Calculated properties

Compound  Space group  Case  observed  Functional  Volume [Å³ per atom]
CaCoZn3  Pm-3m  -  -  r²SCAN  18.8
Y2Zr3Zn2  R3m  -  -  PET-MAD-S 1.6 (machine-learned potential)  22.9
KNdS2  R-3m  -  volume = 27.39 Å³/atom (301 K, diffraction)  r2SCAN+rVV10  27.4
orthoferrite YbFeO3  Pnma  -  volume = 11.01 Å³/atom (diffraction)  r2SCAN+D3  10.8
Nb6Mo5Co  Immm  -  -  PET-OMat-S (machine-learned potential)  16.6
Cd3Al3Sb3SO2  Cm  -  -  MACE-MPA-0 (machine-learned potential)  24.3
Ti2TaNb8  C2/m  -  -  r²SCAN  17.8
ScTaC  Pmmn  -  -  r²SCAN  15.4
BeO  Fm-3m  -  BeO (P63mc): volume = 6.90 Å³/atom (diffraction)  PET-OMat-S (machine-learned potential)  6.1
CuSe2Br  P2_1/c  -  -  r2SCAN+rVV10  25.0
PbSnSSe  R3m  -  -  GGA-PBEsol  26.0
L10 VIr  P4/mmm  -  volume = 13.79 Å³/atom (diffraction)  HSE  13.4
Sc4Ni2Ru  R-3m  -  -  r²SCAN  17.7
SnCdSSe  P2/m  -2.4% isotropic strain within the (001) plane  -  r²SCAN  23.3
AuSn2Sb2  Pbam  -  -  r2SCAN+rVV10  26.0
D022 TaAl3  I4/mmm  -  volume = 15.75 Å³/atom (293 K, diffraction)  rSCAN  15.6